When SrLaMo in I4/mmm is calculated with r2SCAN, the density ρ is 4.88 g cm⁻³, the formation energy with respect to competing phases is 100 meV per atom, the energy of cohesion is 3.69 eV/atom and the electronic DOS g(E$_{F}$) is 0.84 per eV per atom.
We ran r2SCAN on C14 HfAl2 in P63/mmc and found that its density ρ is 7.56 g cm⁻³, its formation energy with respect to competing phases is -52 meV per atom, its energy of cohesion is 5.06 eV/atom and its electronic DOS g(E$_{F}$) is 0.28 per eV per atom. When it is measured, the density is 7.532 g/cm³ (X-ray).
We ran r2SCAN on praseodymium manganese cobalt germanide (PrMnCoGe$_{2}$) in I$\bar{4}$m2 and found that its density ρ is 7.40 g cm⁻³, its formation energy with respect to competing phases is 10 meV per atom and its electronic DOS g(E$_{F}$) is 0.11 per eV per atom.
We ran r²SCAN+rVV10 on a-Sb$_{26}$Se$_{52}$S$_{22}$ (remark: a learned potential made the glass) and found that its density ρ is 4.47 g cm⁻³.
We ran r2SCAN on TiTaMoMn in P4mm and found that its density ρ is 9.96 g cm⁻³.
When the Ca-Mg-Ag compound CaMg$_{2}$Ag$_{4}$ in I4/mmm is calculated with r2SCAN, the density ρ is 6.083 g cm⁻³, the nearest-neighbor distance averaged over all atoms is 2.831 Å, the lattice parameter a is 7.107 Å, the c-axis length is 5.622 Å and the Ca-site bond length averaged over the 20 nearest neighbours is 3.513 Å.
We ran r2SCAN on Cr2Ni in Fmmm and found that its density ρ is 8.207 g cm⁻³, its nearest-neighbor distance averaged over all atoms is 2.404 Å, its lattice parameter a is 2.973 Å, its unit-cell edge length b is 3.779 Å, its c-axis length is 11.72 Å and its Cr-site bond length averaged over the 12 nearest neighbours is 2.532 Å.
We ran r²SCAN+rVV10 on trechmannite (AgAsS$_{2}$) and found that its density ρ is 4.82 g cm⁻³, its formation energy with respect to competing phases is -15 meV per atom and its energy of cohesion is 3.27 eV/atom. In the lab, it shows a density of 4.77 g/cm³ (trechmannite, synthetic, X-ray density).
When Al$_{3}$Li$_{2}$KSi$_{2}$O$_{10}$ in C2 is calculated with r2SCAN, the density ρ is 2.40 g cm⁻³, the formation energy with respect to competing phases is 67 meV per atom and the energy of cohesion is 5.87 eV/atom.
When amorphous Sb52Ge18Te20Se10 is calculated with r²SCAN+rVV10 (remark: a learned potential made the glass), the density ρ is 5.821 g cm⁻³, the Young's modulus of elasticity is 31.140 GPa, the CN_avg is 2.973, the avg. bond length is 2.768 Å and the formation energy per atom is 0.049 eV/atom.
We ran r²SCAN+rVV10 on a-Ge$_{32}$Sb$_{15}$Se$_{28}$Te$_{25}$ (remark: a learned potential made the glass) and found that its density ρ is 5.30 g cm⁻³.
We ran r2SCAN on Ba$_{6}$Zn$_{6}$Ge$_{3}$Sn$_{2}$Si in P$\bar{6}$2m and found that its density ρ is 5.431 g cm⁻³, its nearest-neighbor distance averaged over all atoms is 2.882 Å, its lattice parameter a is 7.796 Å, its c-axis length is 9.875 Å, its average bond length from Sn to its 3 closest atoms is 2.682 Å and its average bond length from Si to its 3 closest atoms is 2.439 Å.
We ran a learned potential on a-As$_{16}$Ge$_{14}$Si$_{11}$Se$_{59}$ and found that its density ρ is 3.813 g cm⁻³, its number of atoms per unit volume is 31.960 atoms/nm³ and its ⟨CN⟩ is 2.664.
We ran r2SCAN on strontium tin niobium nitride (SrSnNbN$_{3}$) in P$\bar{3}$m1 and found that its density ρ is 5.70 g cm⁻³, its formation energy with respect to competing phases is 164 meV per atom, its energy of cohesion is 5.03 eV/atom and its electronic DOS g(E$_{F}$) is 0.27 per eV per atom.
We ran r²SCAN+rVV10 on amorphous 39.7Ta$_{2}$O$_{5}$–52.9TiO$_{2}$–7.4Bi$_{2}$O$_{3}$ (mol%) (remark: a learned potential made the glass) and found that its density ρ is 6.81 g cm⁻³.
When BaTiN2 in P4/nmm is calculated with r²SCAN+rVV10, the density ρ is 5.61 g cm⁻³, the formation energy with respect to competing phases is -118 meV per atom and the energy of cohesion is 5.78 eV/atom.
When Cu$_{3}$BiLa$_{2}$Sr$_{2}$KO$_{10}$ in P$\bar{1}$ is calculated with r2SCAN, the density ρ is 6.25 g cm⁻³, the formation energy with respect to competing phases is 25 meV per atom and the energy of cohesion is 5.04 eV/atom.
We ran PBEsol on Ta3Ga2 in P4/mbm and found that its density ρ is 13.98 g cm⁻³, its nearest-neighbor distance averaged over all atoms is 2.548 Å, its lattice parameter a is 6.830 Å, its c-axis length is 3.475 Å and its average first-shell bond length around the Ga site is 2.432 Å.
When Co$_{73}$Nb$_{16}$Fe$_{6}$Si$_{5}$ metallic glass is calculated with r2SCAN (remark: a learned potential made the glass; some cells are partly ordered), the density ρ is 8.62 g cm⁻³.
We ran r2SCAN on the Cs-Au-Sn compound Cs$_{2}$Au$_{2}$Sn in I4/mmm and found that its density ρ is 6.76 g cm⁻³, its formation energy with respect to competing phases is 99 meV per atom, its energy of cohesion is 2.60 eV/atom and its electronic DOS g(E$_{F}$) is 0.36 per eV per atom.
When ilmenite-type magnesium metastannate in R$\bar{3}$ is calculated with r²SCAN+rVV10, the density ρ is 5.67 g cm⁻³, the formation energy with respect to competing phases is 5 meV per atom and the energy of cohesion is 5.14 eV/atom.
When CaLa3C6 in C2 is calculated with r2SCAN, the density ρ is 5.19 g cm⁻³, the energy of cohesion is 6.20 eV/atom and the electronic DOS g(E$_{F}$) is 0.375 per eV per atom.
We ran r²SCAN+rVV10 on amorphous 57.8SiO$_{2}$–19.3ZrO$_{2}$–16CaO–7B$_{2}$O$_{3}$ (mol%) (remark: a learned potential made the glass) and found that its density ρ is 2.873 g cm⁻³, its Young's modulus of elasticity is 69.108 GPa, its average cation coordination number is 4.554, its avg. bond length is 1.878 Å and its formation energy per atom is -3.103 eV/atom.
We ran r2SCAN on the Mo-Al compound MoAl$_{5}$ in R$\bar{3}$c and found that its density ρ is 4.216 g cm⁻³, its nearest-neighbor distance averaged over all atoms is 2.713 Å, its lattice parameter a is 4.901 Å, its c-axis length is 26.23 Å and its shortest Mo nearest-neighbor distance is 2.714 Å. As measured, it has a = 4.951, c = 26.23 Å (diffraction). As measured, MoAl5 (phase not stated) has a density of 3.981 g/cm³ (X-ray).